Calculations on matlockite-type strontium fluoroiodide with DFT-r2SCAN yield a density of 4.66 g/cm³, an energy above competing phases of -47 meV/atom and a cohesive energy of 4.45 eV/atom.
Calculations on γ-stannous fluoride with r²SCAN+rVV10 with independent particles and HSE06's gap yield an electronic permittivity by independent particles of 3.41, a Abbe number of 20.7, a spread of the onset of absorption between polarisations of 0.00 eV and an absorption coefficient at 589 nm of 0.00 per μm.
With DFT-PBE, we obtain for tetragonal LaRu2Si2 (space group I4/mmm, No. 139) a shear modulus of 73.9 GPa and a Young's modulus of 185 GPa.
Calculations on tetragonal TlPaO4 (space group P4/nbm, No. 125) with DFT-r2SCAN yield an electronic permittivity of 6.15, a lowest optical vibration of 50 cm⁻¹ and a highest vibration at Γ, with the longitudinal shift of 623 cm⁻¹.
With PBE linear response, we obtain for tetragonal Fe3Co3Si2 (space group P-4m2, No. 115) (transition: Curie) a Curie-Weiss temperature by linear response of 1316 K, a magnon bandwidth by linear response of 899 meV and a spin-wave stiffness by linear response of 501 meV Å².
Calculations on BC2N (space group P2221) with DFT-PBE yield a static permittivity of 7.
Calculations on monoclinic TaNbO5 (space group Cm, No. 8) with DFT-HSE06 yield a calculated band gap of 3.6 eV.
With DFT-r2SCAN, we obtain for MnFeO(PO4) (space group C2/c) a largest atomic moment of 3.94 μB, a magnetisation of 0.00 T, a size of the spin polarisation at Fermi level of 100 % and a lead of parallel spins over the best other order of -85 meV per magnetic atom.
Calculations on tetragonal Mn5SiB2 (space group I4/mcm, No. 140) with DFT-r2SCAN yield a net moment of 1.2 μB per atom. As measured, Mn5SiB2 (I4/mcm) has a saturation moment per atom of 0.7662 μB (polycrystal, 5 K, SQUID magnetometry).
Calculations on cubic NaPb2IO6 (space group Fm-3m, No. 225) with DFT-HSE06 yield a calculated least direct gap of 4.28 eV, a calculated band gap with spin-orbit coupling of 3.86 eV, a density of 8.04 g/cm³ and an energy above competing phases of 39 meV/atom.
With DFT-r2SCAN, we obtain for triclinic CoMnF8 (space group P-1, No. 2) a largest atomic moment of 2.32 μB and a magnetisation of 0.59 T.
With r²SCAN+rVV10, we obtain for trigonal BaGaSn (space group P3m1, No. 156) a share of sunlight that a flat surface absorbs of 57 % and a plasmonic quality −ε1/ε2 at 800 nm of 0.00.
With DFT-PBEsol, we obtain for 3C-gallium phosphide (pressurized to 4 GPa) an elastic constant C44 of 71.07 GPa, a Poisson's ratio (Hill average) of 0.273, a longitudinal speed of sound in a polycrystal of 6.357 km/s, a transverse speed of sound in a polycrystal of 3.555 km/s and an elastic Debye temperature of 439.7 K. Experiment gives GaP (F-43m) at ambient pressure a C44 of 71.43 GPa, a Poisson's ratio of 0.31 (single crystal), a longitudinal speed of sound of 6.33 km/s and a transverse speed of sound of 3.75 km/s. Experiment gives GaP (sphalerite, F-43m) at ambient pressure a Debye temperature of 446 K.
With DFT-r2SCAN, we obtain for hexagonal strontium digermanide (space group P6_3/mmc, No. 194) an energy of formation of -0.5 eV per atom.
With DFT-r2SCAN, we obtain for LuInI4 (space group P2/c) a volume of 45 Å³ per atom.
With PET-OMAD-S (machine-learned potential), we obtain for Al3GaP4 (space group P-43m) a shear modulus (Hill average) of 43.29 GPa, a Young's modulus (Hill average) of 110.4 GPa, a highest zone-centre vibration of the computed cell of 429.6 cm⁻¹, an energy of mixing from GaP and AlP in the F-43m structure of 2.882 meV/atom, a Poisson's ratio (Hill average) of 0.275 and a Vickers hardness (empirical estimate) of 6.537 GPa.
With DFT-PBE, we obtain for ThCr2Si2-type LaIr2Si2 a density of states within about 0.2 eV of the Fermi level of 0.387 states/eV per atom.
With DFT-r2SCAN, we obtain for tetragonal Li4Tl (space group I4/m, No. 87) a density of 4.13 g/cm³, an energy above competing phases of 5 meV/atom, a cohesive energy of 1.90 eV/atom and a states at Fermi level of 0.31 per eV per atom.
Calculations on a 2D sheet of orthorhombic WMoSe4 (space group Pmmn, No. 59) (2-layer slab) with rev-vdW-DF2 yield a cleavage energy of 0.4 J/m².
Calculations on cubic LaTh3C3N (space group Pm-3m, No. 221) with isotropic Eliashberg theory in PBEsol yield a superconducting temperature by isotropic Eliashberg theory of 2.7 K.
With DFT-r2SCAN, we obtain for orthorhombic RbBeBr3 (space group Immm, No. 71) an electronic permittivity of 2.84.
With DFT-r2SCAN, we obtain for NiPt2Zn (space group P4/mmm) a net moment of 0.3 μB per atom.
Calculations on rhombohedral In2Ga3As5 (space group R3m, No. 160) (in the unit cell of In2Ga3P5) with DFT-PBEsol yield a mean distance to the nearest neighbour of 2.407 Å and a mean distance from the As site to its 4 nearest neighbours of 2.436 Å.
With r²SCAN+rVV10, we obtain for NiSe4S2Br2 (space group P-1) a density of 4.37 g/cm³, an energy above competing phases of 102 meV/atom and a cohesive energy of 2.89 eV/atom.